First-principles data

r2SCAN shifted to the HSE06 gap+SOC gives Sr₂H₂Po [I4/mmm, No. 139] a real part of the refractive index at 589 nm with the electric field perpendicular to c of 2.70 and an index of refraction for c-polarized light (589 nm) of 2.96.
r2SCAN+rVV10 predicts that Sn₀.₅₈In₀.₁₉Si₀.₁₃Ga₀.₁Ox glass (remark: a learned potential made the glass) has a mass density (ρ) of 5.934 g/cc, an E-modulus of 116.155 GPa, an average cation coordination of 5.473, a mean bond length of 2.025 Å and a formation energy of -1.930 eV atom⁻¹.
MS-B86bl predicts that TaTiMo₅Pd intermetallic [Immm, No. 71] (remark: doubtful: it includes the strain energy of another functional's geometry) has a formation energy from the elements of 0.0 eV atom⁻¹.
r2SCAN meta-GGA predicts that Cu₂MgSiSe₃S [Cm, No. 8] (at 300 K) has a median mean free path of heat carriers of 150 nm, a κ-weighted median phonon speed of 2.4 km s⁻¹ and a median lifetime of heat-carrying phonons of 48 ps.
HSEsol+SOC predicts that a (010) slab of Ag₂GeTe₃ [Cc, No. 9] (20.0 Å film) has an E_vac − E_CBM of 4.6 eV.
r2SCAN meta-GGA gives Ca₂YPt intermetallic [Amm2, No. 38] a formation energy from the elements of -0.6 eV atom⁻¹.
r2SCAN+rVV10 predicts that AgVP₂S₆ [P2/c, No. 13] has an elastic constant C46 of -3.7 GPa.
r2SCAN meta-GGA gives Rb₂NbOF₅ [I4mm, No. 107] an average partial charge on rubidium by Bader partitioning of 0.92 e, an average partial charge on niobium by Bader partitioning of 2.97 e, an average partial charge on oxygen by Bader partitioning of -1.08 e and an average partial charge on fluorine by Bader partitioning of -0.75 e.
r2SCAN meta-GGA predicts that yttrium gallium oxide (Y₄Ga₂O₉) [P2₁/c, No. 14] has an avg. on-site spring constant k of Y of 220 N/m, an avg. on-site spring constant k of Ga of 399 N/m and an avg. on-site spring constant k of O of 202 N/m.
HSE06+SOC gives holes in Ag5ScF8 [C2] (remark: The holes are so heavy that they may hop rather than move in bands, which the calculation assumes) a thermoelectric power (TEP) at room temperature with doping of 1e+18 per cubic centimetre of 751 μV K⁻¹, a thermoelectric power (TEP) at room temperature with doping of 1e+19 per cubic centimetre of 552 μV K⁻¹, a thermoelectric power (TEP) at room temperature with doping of 1e+20 per cubic centimetre of 355 μV K⁻¹ and a thermoelectric power (TEP) at room temperature with doping of 1e+21 per cubic centimetre of 161 μV K⁻¹.
HSE06 hybrid DFT gives Zn₃SSeTe [Imm2, No. 44] a calculated VBM–CBM gap of 2.0 eV.
r2SCAN meta-GGA gives strontium magnesium platinum oxide (Sr₂MgPtO₆) [R3̄, No. 148] a net spin moment of 0.2 Bohr magnetons per atom.
HSE06 hybrid DFT predicts that La2SbN [C2/c] has a calculated VBM–CBM gap of 0.9 eV.
DFT-LDA gives cesium lithium selenide (CsLiSe) [P4/nmm, No. 129] a minimum optical phonon frequency ω_min at the Γ point (imaginary modes negative) of 59.58 1/cm.
r2SCAN+rVV10 gives BaUTe4 [C2/m] (at 300 K) a frequency ω at which the normalized cumulative κ_L of 100 nm grains reaches 50% of 41 1/cm and a frequency ω at which the normalized cumulative κ_L of 100 nm grains reaches 90% of 93 1/cm.
PET-OMat-S (machine-learned potential) gives TaNbCo₃Cu intermetallic [R3m, No. 160] (+1.5% biaxial strain in the (0001) plane) a minimum optical phonon frequency ω_min at the Γ point (imaginary modes negative) of -26.76 1/cm.
As measured, TiCu (P4/nmm) has a formation enthalpy of -22.25 kJ/mol (calorimetry). r2SCAN meta-GGA predicts that B2 TiCu [Pm-3m] has a formation energy from the elements of -0.1 eV atom⁻¹.
r2SCAN+U+rVV10 gives copper oxide (Cu₁₉O₂₀) [P1̄, No. 2] a calculated density of 6.24 g/cc, a signed distance to the hull of all other phases (positive above) of 33 meV per atom and a D(E_F) of 0.06 per eV per atom.
r2SCAN+rVV10 with HSE06 band edges predicts that Ni_Cu in emplectite BiCuS₂ has a (0/1+) donor level above the valence band of 0.63 eV, a (0/1+) donor level below the conduction band of 0.67 eV, a (1-/0) acceptor level above the valence band of 1.05 eV and a (1-/0) acceptor level below the conduction band of 0.25 eV.
r2SCAN+rVV10 with HSE06 band edges gives V_H in C₁₂H₁₂CdCl₂N₂O₂ [P1̄, No. 2] (site 2i at 0.08 0.91 0.7) an E_ZPL (hole capture, initial charge 0) of 2.09 eV.
r2SCAN+rVV10 gives ThSbSe [P4/nmm, No. 129] a Fermi-level density of states g(E_F) in the presence of SOC of 0.43 per eV per atom.
r2SCAN, of the electrons alone, at long wavelengths predicts that Pb2B2O5 [P1] has an optical refractive index of 2.067 and a Δn of 0.083.
r2SCAN meta-GGA gives calcium copper silicide (Ca₃Cu₄Si₄) [Immm, No. 71] an unscreened Drude plasma energy of 3.95 eV, a minimum Drude plasma frequency over polarization directions of 3.58 eV, a first (lowest) plasmon energy of 14.84 eV, a solar absorptivity of the opaque material of 50 %, a visible light transmittance of a 10 nm film of 38 % and a width of the photon-energy range with hyperbolic dispersion of 0.00 eV.
r2SCAN with HSE06 band edges gives Al on Ti's site in rhombohedral BaTiO3 [R3m] (in the growth that favours it most) a defect formation energy at the valence band maximum (q = -1) of 2.31 eV.